Simulation summary

compound; symmetry; system; observed; functional; remark; result
Ag2TeBr6; R-3; -; -; r2SCAN shifted to the HSE06 gap + spin-orbit coupling; -; "static index of refraction (electronic only) 2.44; high-frequency relative permittivity 5.93; real part of the complex refractive index at 589 nm 2.73; long-wavelength birefringence 0.066; Δn at 589 nm 0.115; photon energy at which the direct absorption coefficient reaches 1 μm⁻¹ 2.69 eV"
GaCuLa4As2F2; P63/mmc; -; -; r2SCAN meta-GGA; -; "decomposition energy (negative if stable) 32 meV atom⁻¹; DOS at EF 0.36 per eV per atom"
PbTh; I41/amd; -; density 12.51 g/cm³ (tetragonal, related to α-ThSi2, X-ray density, X-ray powder diffraction), a = 4.545, c = 11.288 Å (diffraction); r2SCAN meta-GGA; -; "theoretical density 11.85 g/cm^3; average nearest-neighbor distance 3.311 angstrom; cell parameter a 4.683 angstrom; c lattice constant 11.23 angstrom; shortest Pb nearest-neighbor distance 3.311 angstrom"
Ga8C; C2; -; -; r2SCAN meta-GGA; -; mean atomic volume 18.3 A^3/atom
La2Pd2GeBi; P-6m2; -; -; r2SCAN meta-GGA; -; "reflectivity (450 nm) 39 %; reflectivity (550 nm) 34 %; reflectivity (633 nm) 43 %; reflectivity (650 nm) 46 %"
Zn8Au3Ag2; C2/m; -; -; r2SCAN meta-GGA; -; "real part of the dielectric function at 633 nm -22; ε″(633 nm) 17"
PaInTl2Cl8; P2/m; -; -; r2SCAN+rVV10; -; "principal EFG component Vzz at the Pa site 28.1 ×10²¹ V/m²; Pa-site field-gradient asymmetry parameter 0.26"
Pd2Eu3; R-3; -; -; r2SCAN meta-GGA; metallic, and in good metals electrons carry most of the heat; "K/μ 2.33; longitudinal speed of sound 2.77 km/s; shear-wave speed cs 1.45 km/s; mean sound speed 1.62 km/s; Debye temperature 160 K; minimum lattice thermal conductivity κ_min 0.35 W/mK"
AgAuZn5; P4/mmm; -; -; r2SCAN meta-GGA; -; "unscreened free-electron (Drude) plasma energy 8.46 eV; unscreened plasma energy (minimum over polarisation directions) 8.12 eV; lowest plasmon frequency 10.89 eV; plasmonic FOM (−Re ε/Im ε) at 633 nm 1.3; solar absorptivity of the opaque material 17 %; T_vis of a 10 nm film 20 %"
CuBi2KS4; Cmc21; sulfur-site vacancy, on the 4a site, fractional coordinates 0, 0.43, 0.01; -; r2SCAN with HSE06 band edges; further charges may be stable; "transition level (+2/0) above Ev 1.09 eV; transition level (+2/0) below Ec 0.41 eV"
KEuSe2O6; C2/c; -; -; r2SCAN meta-GGA; -; "minimum Se–O interatomic distance 1.69 angstrom; minimum Eu–O interatomic distance 2.38 angstrom; minimum K–O interatomic distance 2.66 angstrom"
Pt2PdSr6; P-31m; -; -; r2SCAN meta-GGA; -; "absorption cross section per unit volume of a small sphere in water from 400 to 700 nm 39 μm²/μm³; absorption cross section per unit volume of a small sphere in water from 700 to 1350 nm 8.0 μm²/μm³"
Nb2Fe7; Fmmm; -; -; PBEsol+DMFT; -; "maximum dynamically screened moment of a d shell in the paramagnetic state 1.058 Bohr magnetons; instantaneous d-shell moment (maximum over sites) 2.049 Bohr magnetons; quasi-particle mass in units of the bare band mass 2.205"
AlZn2Ba; R-3m; -; -; MS2; -; enthalpy of formation -0.17 eV/atom
Zn5Pd6Hf; Cmmm; -; -; r2SCAN meta-GGA; -; "imaginary part of the dielectric constant due to interband transitions at 0.5 eV 50; imaginary part of the dielectric constant due to interband transitions at 0.75 eV 33; imaginary part of the dielectric constant due to interband transitions at 1 eV 23; imaginary part of the dielectric constant due to interband transitions at 1.25 eV 24; imaginary part of the dielectric constant due to interband transitions at 1.5 eV 24; imaginary part of the dielectric constant due to interband transitions at 2 eV 19"
chalcopyrite MgSiP2; -; -; -; r2SCAN meta-GGA; -; "average linear thermal expansion coefficient at 300 K 3.8 ppm/°C; mean CLTE, 300 K to 1000 K 4.9 ppm/°C; coefficient of thermal expansion at 300 K in the full quasiharmonic approximation 3.8 ppm/°C; average Gruneisen parameter at 300 K 0.53; rate of pressure rise with temperature at constant volume at 300 K 0.87 MPa/K; zero-point volume expansion 0.53 % of volume"
Pt2AuAl; P4/mmm; -; -; r2SCAN meta-GGA; -; worst-axis ρ0λ 13.2 ×10⁻¹⁶ Ω m²
Sn3Ru4Ti; I4/mmm; -; -; r2SCAN meta-GGA; -; "absolute value of the nuclear quadrupole coupling constant of ruthenium 10.6 MHz; frequency of the uppermost Ru NQR line 3.14 MHz"
In4As3P; Pmm2; C on P's site; -; r2SCAN+rVV10 with HSE06 band edges; -; "acceptor level (0/-1) above Ev 0.02 eV; acceptor level (0/-1) below Ec 0.62 eV"
CuO; P42/mmc; -; -; DFT (PBEsol); -; wavenumber of the lowest-lying optical phonon at the Brillouin zone centre (negative if imaginary) 174.5 1/cm
orthorhombic TlAgTe(101)/ferroelectric orthorhombic HfO2(210) stack; -; -; -; r2SCAN+rVV10; -; "work of separation (WoS) 0.92 J m-2; shortest interatomic distance across the interface 2.48 angstrom; interface dipole (ID) -0.18 eV"
Mo6ThRb8O24; C2/c; -; -; r2SCAN meta-GGA; -; "number of electrons in occupied 4d states per Mo atom 3.5; occupied Mo 4d band center relative to the valence band maximum -3.17 eV; number of electrons in occupied 2p states per O atom 4.8; occupied O 2p band center relative to the valence band maximum -1.50 eV"
PbZrS3; Pnma; at 300 K; -; r2SCAN meta-GGA; -; "median vg of heat-carrying phonons along the κ_max direction 1.6 km/s; median relaxation time τ of the heat carriers in the direction of maximum thermal conductivity 3.7 ps"
Heusler Ni2LiGe; -; -; -; r2SCAN meta-GGA; -; electrical resistivity at 300 K 9.5 μΩ·cm
Y8SbAs3Te4; R-3m; -; -; r2SCAN+rVV10; -; "Fermi-level DOS projected onto Y 4d orbitals (per eV per Y atom) 0.64; Fermi-level DOS projected onto Sb 5s orbitals (per eV per Sb atom) 0.003; Fermi-level DOS projected onto Sb 5p orbitals (per eV per Sb atom) 0.086; Fermi-level DOS projected onto As 4s orbitals (per eV per As atom) 0.005; Fermi-level DOS projected onto As 4p orbitals (per eV per As atom) 0.061; Fermi-level DOS projected onto Te 5s orbitals (per eV per Te atom) 0.004"
Ba3La3AlGa2Si3; C2; -; -; r2SCAN meta-GGA; -; calculated electronic band gap 0.00 eV
VAgK2S4; Fddd; after r2SCAN+rVV10 structural relaxation; -; LC-ωPBE; -; calculated electronic band gap 7.02 eV
Zr5Ge3P; P63/mcm; -; -; r2SCAN meta-GGA; -; "average volume of zirconium atoms by Bader partitioning 15.3 Å^3; average volume of germanium atoms by Bader partitioning 24.4 Å^3; average volume of phosphorus atoms by Bader partitioning 19.3 Å^3"
amorphous antimony-tellurium-sulfur (5 at.% Sb, 22 at.% Te and 73 at.% S); -; -; -; r2SCAN+rVV10; a learned potential made the glass; "specific heat capacity in the harmonic approximation at 500 K 0.418 kJ/(kg K); specific heat capacity in the harmonic approximation at 600 K 0.422 kJ/(kg K)"
InAgSc; P-62m; -; -; r2SCAN meta-GGA; -; "Fermi-level DOS projected onto Sc 3d orbitals (per eV per Sc atom) 0.76; Fermi-level DOS projected onto Ag 4d orbitals (per eV per Ag atom) 0.052; Fermi-level DOS projected onto In 5s orbitals (per eV per In atom) 0.025; Fermi-level DOS projected onto In 5p orbitals (per eV per In atom) 0.16"
LaSe2; P4bm; -; -; r2SCAN+rVV10; -; "number of electrons in occupied 5d states per La atom 1.8; number of electrons in occupied 4f states per La atom 0.2; occupied La 4f band center relative to the valence band maximum -1.89 eV; number of electrons in occupied 4p states per Se atom 4.4; occupied Se 4p band center relative to the valence band maximum -2.72 eV"
F-43m GaAs(100) on P4mm BaTiO3(100), fit 2; -; -; -; r2SCAN+rVV10; -; "work of separation (WoS) 1.32 J m-2; shortest interatomic distance across the interface 1.86 angstrom; interface dipole (ID) 0.152 eV"